Simulation summary

Q: What does PET-OMAD-S (machine-learned potential) give for SrRu2P2 [I4/mmm]?
A: The G_Hill is 56.59 GPa, the Young's modulus (Voigt–Reuss–Hill average) is 139.7 GPa, the c11 is 239.1 GPa, the c12 is 89.20 GPa, the c13 is 48.55 GPa and the c33 is 78.16 GPa.

Task: estimate the PET-MAD-S 1.6 (machine-learned potential) result for C₂SiTa [R3̄m].
Answer: G_Hill 132.7 GPa, Young's modulus (Voigt–Reuss–Hill average) 340.6 GPa, c11 452.8 GPa, c12 173.8 GPa, c13 122.4 GPa and c33 623.8 GPa

Q: What does PET-OMAD-S (machine-learned potential) give for N₂VZr [R3̄m]?
A: The G_Hill is 130.9 GPa, the Young's modulus (Voigt–Reuss–Hill average) is 338.2 GPa, the c11 is 427.5 GPa, the c12 is 176.6 GPa, the c13 is 208.9 GPa and the c33 is 391.0 GPa.

Task: estimate the PBEsol result for AlLuN₂ [P4/mmm].
Answer: G_Hill 165.5 GPa, Young's modulus (Voigt–Reuss–Hill average) 393.1 GPa, c11 436.8 GPa, c12 81.11 GPa and c13 107.6 GPa

Task: estimate the EAM (force field) result for AlW₂ [Fmmm] (remark: doubtful: it relaxed to a cell whose proportions differ from the given one's by over 8%).
Answer: G_Hill 65.69 GPa, Young's modulus (Voigt–Reuss–Hill average) 171.8 GPa, isotropic Poisson ratio (VRH) 0.308, longitudinal wave velocity of the polycrystalline aggregate 4.255 km s⁻¹, transverse acoustic velocity v_T in polycrystalline form 2.242 km s⁻¹ and Debye temperature (elastic) 291.9 K

Task: estimate the PET-OMAD-S (machine-learned potential) result for HfN₂Zr [P6̄m2].
Answer: G_Hill 149.3 GPa, Young's modulus (Voigt–Reuss–Hill average) 369.8 GPa, c11 444.8 GPa, c12 148.9 GPa, c13 119.5 GPa and c33 458.1 GPa

Task: estimate the PET-OMAD-S (machine-learned potential) result for AuIn₂ [Fm3̄m].
Answer: G_Hill 15.24 GPa, Young's modulus (Voigt–Reuss–Hill average) 42.52 GPa, c11 85.29 GPa, c12 58.81 GPa, c44 16.73 GPa and isotropic Poisson ratio (VRH) 0.395

Q: What does MACE-MPA-0 (machine-learned potential) give for AuLi₃Sb₂Sr [R3m]?
A: The G_Hill is 18.45 GPa, the Young's modulus (Voigt–Reuss–Hill average) is 48.38 GPa, the c11 is 84.15 GPa, the c12 is 24.78 GPa, the c13 is 19.35 GPa and the c33 is 88.99 GPa.

Task: estimate the PBEsol result for Ga₂NP [P4̄m2].
Answer: G_Hill 66.17 GPa, Young's modulus (Voigt–Reuss–Hill average) 167.3 GPa, c11 218.1 GPa, c12 50.78 GPa, c13 88.12 GPa and c33 173.2 GPa

In experiments on unstrained ZnSe (F-43m), the shear modulus is 29.1 GPa and the Poisson's ratio is 0.29. In experiments on unstrained ZnSe (zincblende, F-43m), the Young's modulus is 67 GPa.
Q: What does PBEsol give for zinc-blende ZnSe [F-43m] (+2% biaxial strain in the (111) plane)?
A: The G_Hill is 28.54 GPa, the Young's modulus (Voigt–Reuss–Hill average) is 73.50 GPa, the strain energy is 6.142 meV/atom, the direction-averaged in-plane stress σ_ip (positive for tension) is 2.420 GPa and the isotropic Poisson ratio (VRH) is 0.288.

Task: estimate the PBEsol result for AlN₂Sc [R3m] (+1% uniaxial deformation along [11̄00]).
Answer: G_Hill 57.11 GPa, Young's modulus (Voigt–Reuss–Hill average) 153.5 GPa, strain energy 0.724 meV/atom, σ_uniaxial (tensile > 0) 1.984 GPa and isotropic Poisson ratio (VRH) 0.344

Q: What does PET-OMat-S (machine-learned potential) give for MoN₂W [P6₃/mmc]?
A: The G_Hill is 200.6 GPa, the Young's modulus (Voigt–Reuss–Hill average) is 511.2 GPa, the c11 is 617.5 GPa, the c12 is 267.4 GPa, the c13 is 223.9 GPa and the c33 is 739.1 GPa.